Computed values

compound, symmetry, system, functional, V/N [Å³/atom], measured
orthorhombic FeCoB2, No. 44, -, MACE-MPA-0 (machine-learned potential), 8.4, -
tetragonal PbBiO2Br, No. 107, -, r2SCAN, 20.7, -
hexagonal Cr2N, -, at 8 GPa, r2SCAN, 9.3, Cr2N (P-31m) at ambient pressure: volume 9.97 Å³/atom (diffraction)
monoclinic CsRbCdMg2O4, No. 8, -, PBEsol, 16.7, -
La2NiGa10, I4/mmm, +1% biaxial strain in the (100) plane, PBEsol, 18.6, -
orthorhombic Rb2K3AgO2Te, No. 25, -, MACE-MPA-0 (machine-learned potential), 32.5, -
orthorhombic Hg2Co2O2(SO4)2·H2O, No. 57, -, r2SCAN+U, 11.8, volume 11.78 Å³/atom (diffraction)
trigonal Cs3Ca2PuCl9, No. 164, -, r2SCAN+rVV10, 32.2, -
tetragonal Fe2Ga2Te5, No. 81, -, r2SCAN+rVV10, 28.4, -
monoclinic Ga(CO3)F, No. 14, -, r2SCAN, 12.0, -
tetragonal SrO2, No. 139, -, revPBE, 15.1, volume 13.76 Å³/atom (diffraction)
BaMgIn3, I-4m2, -, r2SCAN, 29.5, -
monoclinic CsZr2Cl7, No. 11, -, r2SCAN+rVV10, 27.5, -
CuAl2-type AgIn2, -, -1.5% equibiaxial strain in (110), HSE06, 22.5, unstrained AgIn2 (I4/mcm): volume 22.17 Å³/atom (diffraction)
rhombohedral KRhSe2, No. 166, uniaxial strain ∥ [0001]: -1%, PBEsol, 22.2, -
monoclinic Cs2CrCl5·4H2O, No. 15, -, r2SCAN+U, 18.2, volume 18.03 Å³/atom (diffraction)